Simulation summary

Al7BN8(0 1 0) (Cm), N-terminated, with Al4N2 beneath, from the bulk band edges / hybrid DFT (HSE06) / VBM depth below vacuum 6.14 eV
NbPSe (Immm) / DFT (PBEsol) / volume 17.0 A^3/atom [measured: volume 17.15 Å³/atom (diffraction)]
Fe5S6 (P-31c) / PBEsol+DMFT / largest long-lived d-shell local moment in the paramagnetic state 0.466 μ_B / highest instantaneous on-site magnetic moment of the d electrons 1.715 μ_B / quasiparticle mass enhancement 1.566
Ti4GeBi2 (I4/mcm) / DFT (r2SCAN) (remark: the magnetic order is undecided) / maximum local magnetic moment 0.72 μ_B / saturation magnetisation μ_0M_s 0.09 T / unsigned degree of spin polarisation at EF 6 % / energy gain of the FM state over the most stable alternative spin configuration -4 meV per magnetic atom
Cu2InGaTe2Se2 (C2), Mg on In's site, in the growth that favours it most / r2SCAN+rVV10 with HSE06 band edges / defect formation enthalpy with the Fermi energy at midgap 0.31 eV
YO(OH) (P21/m), (100) surface, ending in H over 2 O / DFT (r2SCAN) / depth of empty surface states below the conduction band minimum 0.35 eV / isotropic surface stress f (tensile positive) 1.6 N/m
GeTe (Pnma), temp. 300 K / r2SCAN+rVV10 / third-order anharmonic force in classically sampled thermal configurations as a percent of the harmonic force 20 / percentage share of four-phonon interactions in the scattering of heat-conducting phonons 19 / coherence contribution to lattice thermal conductivity in percent 2
Cu2FeCrO4 (P-3m1) / r2SCAN+U / effective density of states for holes at room temperature 8.5e+20 cm⁻³ / spacing between the uppermost valence band and the next one of like spin 0.00 eV / depth of the opposite-spin valence-band top below the VBM 0.01 eV
BiSnSe3 (P2_1/m) / r2SCAN+rVV10 / interband part of Im ε(ω) at a photon energy of 0.5 eV 13 / interband part of Im ε(ω) at a photon energy of 0.75 eV 4.0 / interband part of Im ε(ω) at a photon energy of 1 eV 1.7 / interband part of Im ε(ω) at a photon energy of 1.25 eV 5.7 / interband part of Im ε(ω) at a photon energy of 1.5 eV 9.2 / interband part of Im ε(ω) at a photon energy of 2 eV 8.6
BiCuO2 (P2_1/m) / r2SCAN+U / elastic shear modulus 22 GPa / tensile modulus 57 GPa
SrLaPt2Ge4 (Amm2) / DFT (r2SCAN) / absorption cross section per unit volume of a small sphere in water from 400 to 700 nm 18 μm²/μm³ / absorption cross section per unit volume of a small sphere in water from 700 to 1350 nm 7.9 μm²/μm³
La2ZnCd3 (P-6m2) / PET-OMat-S (machine-learned potential) / isotropic shear modulus μ (Hill approximation) 19.87 GPa / isotropic Young's modulus in the Voigt–Reuss–Hill (VRH) scheme 52.00 GPa / highest zone-center phonon frequency of the computed cell 142.4 cm⁻¹ / excess enthalpy over a mechanical mixture of P6/mmm LaCd2 and P6/mmm LaZn2 19.26 meV per atom / Poisson's ratio νH in the Hill approximation 0.308 / polycrystalline longitudinal elastic wave velocity vl 3.176 km/s
SrMg4Ag2(1 1 0) (P4_2/mnm), terminated by a half layer of Mg, with Mg2Ag beneath and, on the other side, terminated by a half layer of Mg, with Sr2Ag2 beneath / DFT (r2SCAN) / mean E_surf 0.84 J m-2 / average of the principal surface stresses (mean of both faces, tension positive) 0.5 N/m
Ag2MnP2S6 (C2/c), temp. 300 K / r2SCAN+rVV10 / median mean free path of heat-carrying phonons 23 nm / median speed of heat-carrying phonons 2.0 km/s / median heat-carrier lifetime 11 ps
NaCePo2 (R-3m) / r2SCAN+rVV10 shifted to the HSE06 gap / theoretical absorption onset relative to the band gap 0.85 eV / lowest photon energy with direct absorption coefficient α_dir ≥ 10 μm⁻¹ 2.99 eV / α_dir(589 nm) 0.52 per μm / theoretical maximum power conversion efficiency of a 0.5 μm thick solar cell from direct absorption 10.3 %
BaPdAg2 (Cmcm) / DFT (r2SCAN) / average interband ε₂ between 800 and 2500 nm 26
C30H24CoN8O10 (P-1) / hybrid DFT (HSE06) / maximum magnitude of the atomic-sphere moment μ(N) 0.11 μ_B
La2(CN2)NCl (Cmmm), temp. 600 K / DFT (r2SCAN) / 50% thermal conductivity accumulation frequency 65 cm⁻¹ / 90% thermal conductivity accumulation frequency 253 cm⁻¹
Fe4Co5 (I4/mmm) / DFT (r2SCAN) (remark: doubtful: it relaxed to a cell whose proportions differ from the given one's by over 8%) / elastic constant C44 76.43 GPa / maximum site-projected spin moment 2.969 μ_B
Rb2KCdCl5 (Immm) / r2SCAN+SOC / spin-splitting energy ΔE (VB) 0.00 meV / valence-band spin-splitting constant 0.00 eV Å / conduction-band spin splitting 0.00 meV / CB spin-splitting coefficient α 0.00 eV Å
Y2TeSe2 (Immm), Y_i center, at the defect's most favorable μ limit / r2SCAN+rVV10 with HSE06 band edges (remark: further charges may be stable) / defect formation enthalpy with the Fermi energy at midgap -0.95 eV
Nb3Mn8Ga (R3m) / DFT (r2SCAN) / elastic shear modulus 78.2 GPa / tensile modulus 181 GPa / Poisson's ratio ν 0.16 / D_calc 7.64 g/cm3 / B 87.1 GPa / AU 0.07
Mg2UNb3N6 (C2/m) / DFT (r2SCAN) / magnitude of the U spin magnetic moment with spin-orbit coupling 0.78 μ_B
RbUI2Br8 (P-1) / hybrid DFT (HSE06) / theoretical Eg (direct) 2.18 eV